rhodochrosite (MnCO3) (space group R-3c)
functional: rVV10
modulus of elasticity in shear (isotropic): 44.0 GPa
orientation-averaged Young's modulus: 116 GPa
isotropic Poisson's ratio: 0.318
C11: 205 GPa
C12: 89.5 GPa
C13: 72.5 GPa
experiment: C11 = 224 GPa (Brillouin scattering), C12 = 93 GPa (Brillouin scattering), C13 = 76 GPa (Brillouin scattering)

Tl2Sn2S5 (space group C2/c)
functional: r2SCAN+rVV10
ΔE_f: -0.51 eV atom⁻¹

SrGdCuSe₂S (space group Cmcm, no. 63)
functional: r2SCAN shifted to the HSE06 gap
long-wavelength limit of the optical refractive index n_∞: 2.55
high-frequency dielectric constant ε_∞: 6.48
refractive index at a wavelength of 589 nm: 2.75
long-wavelength refractive-index anisotropy: 0.072
birefringence Δn at 589 nm: 0.087
optical absorption edge at 1 μm⁻¹ (direct transitions only): 2.56 eV

Ga2TeSe (space group P-6m2), +2.4% uniaxial strain along [11-20]
functional: HSE06+D3
crystallographic density D_x: 5.116 g cm⁻³
average distance from each atom to its closest neighbor: 2.505 Å
minimum first-shell distance around Se: 2.502 Å
distance from Se to its farthest first-shell neighbor: 2.529 Å
average transverse strain: -0.713 %

Mn₆Ge₂N (space group P4̄m2, no. 115)
functional: DFT (r2SCAN)
shortest Mn–N bond length: 1.98 Å
shortest Mn–Ge bond length: 2.65 Å

Ca₅Pd₄Zn (space group P4/mmm, no. 123)
functional: DFT (r2SCAN)
principal EFG component V_zz at the Zn site: 2.63 ×10²¹ V/m²
η of the EFG at Zn: 0.00
magnitude of the Zn quadrupole coupling constant: 7.77 MHz
highest Zn NQR frequency: 2.33 MHz

SrSnO3 (space group Cmcm), Nd on Sr's site, in the growth that favours it most
functional: r2SCAN with HSE06 band edges
energy of defect formation with the Fermi level at the gap centre: -0.67 eV

Ti₄Rh₇Si₆ (space group Im3̄m, no. 229)
functional: DFT (r2SCAN)
mean Ti Bader volume: 9.9 Å3
mean Rh Bader volume: 17.4 Å3
mean Si Bader volume: 13.2 Å3

CaSn(AsO₄)₂ (space group C2/m, no. 12), free carriers (electrons)
functional: r2SCAN + SOC
absolute Seebeck coefficient S(T = 300 K) at doping level N = 1e+18 cm⁻³: -395 μV/K
absolute Seebeck coefficient S(T = 300 K) at doping level N = 1e+19 cm⁻³: -206 μV/K
absolute Seebeck coefficient S(T = 300 K) at doping level N = 1e+20 cm⁻³: -65 μV/K

Ca₂Rh₂Cu (space group Immm, no. 71)
functional: DFT (r2SCAN)
elastic constant C11: 143 GPa
elastic constant C12: 91.5 GPa
elastic constant C13: 32.0 GPa
elastic constant C22: 181 GPa
elastic constant C23: 52.4 GPa
elastic constant C33: 118 GPa

In₂SnS (space group I4̄2d, no. 122), Ar interstitial defect (Arᵢ)
functional: a hydrogen-like model (on r2SCAN+rVV10's band mass)
remark: a hydrogen-like estimate
donor ionization energy: 0.00 eV
energy separation between the deepest defect level and the nearest band edge: 0.01 eV

Ti₃Pd₁₂Zn (space group P4/mmm, no. 123), Pd vacancy (V_Pd) diffusion, path: the easiest
functional: r2SCAN on a learned potential's paths
activation energy for migration: 0.91 eV

VO₃ (space group C2/m, no. 12), neutral O-site vacancy (v_O), site 4i at 0.45 0 0.47, O-rich
functional: r2SCAN+rVV10
change in total magnetization: 2 μ_B

BaGeAs2 (space group I-42d)
functional: r2SCAN+rVV10
shortest Ge–As bond length: 2.43 Å
shortest Ba–As bond length: 3.31 Å

ScMg₃Pt₄ (space group Pmma, no. 51)
functional: DFT (r2SCAN)
C_abs/V of a small sphere in water (400–700 nm): 22 μm²/μm³
C_abs/V of a small sphere in water (700–1350 nm): 4.0 μm²/μm³

Ca5MgAg6 (space group Immm)
functional: DFT (r2SCAN)
C_abs/V of a small sphere in water (400–700 nm): 45 μm²/μm³
C_abs/V of a small sphere in water (700–1350 nm): 4.0 μm²/μm³

Cs₃U₂O₇ (space group Cmcm, no. 63)
functional: r2SCAN+U shifted to the HSE06 gap
long-wavelength limit of the optical refractive index n_∞: 1.98
high-frequency dielectric constant ε_∞: 3.93
refractive index at a wavelength of 589 nm: 2.03
long-wavelength refractive-index anisotropy: 0.012
birefringence Δn at 589 nm: 0.001
ν_d: 26

BeCdGe₂As₄ (space group I4̄, no. 82), positive charge carriers (holes)
functional: HSE06 + SOC
peak τ-scaled power factor σS²/τ at 300 K under the constraint abs(S) ≥ 100 μV K⁻¹: 6.1 ×10¹⁰ W/(m K² s)
peak τ-scaled power factor σS²/τ at 600 K under the constraint abs(S) ≥ 100 μV K⁻¹: 27 ×10¹⁰ W/(m K² s)

LaTaO₄ (space group I4₁/amd, no. 141), on the lattice of LaVO4
functional: DFT (PBEsol)
lowest zone-centre optic mode frequency (negative when imaginary): -88.15 1/cm

CuNbSe₂ (space group P6₃mc, no. 186)
functional: DFT (r2SCAN)
elastic constant C11: 156 GPa
elastic constant C12: 58.0 GPa
elastic constant C13: 81.2 GPa
elastic constant C33: 230 GPa
elastic constant C44: 44.4 GPa

Na₂PbMgO₄ (space group P2/m, no. 10)
functional: DFT (r2SCAN)
hole effective mass at 3° from the a axis: 1.6 mₑ
effective mass of holes in the b direction: 5.5 mₑ
effective hole mass along a direction tilted 3° from the normal to the a–b plane: 20 mₑ

brownmillerite-type Sr₂MnGaO₅, at 600 K
functional: r2SCAN+U
median phonon mean free path for heat conduction: 13 nm
median group velocity of heat-carrying phonons: 3.2 km s⁻¹
median relaxation time of heat-carrying phonons: 3.3 ps

Rh₃Co₂Ru₂Ti (space group Pmm2, no. 25)
functional: DFT (PBEsol)
net magnetic moment μ: 0.41 μ_B/atom

BiMgPaO₆ (space group P312, no. 149)
functional: DFT (r2SCAN)
effective hole mass parallel to the ab plane: 2.3 mₑ
c-axis hole effective mass: 1.6 mₑ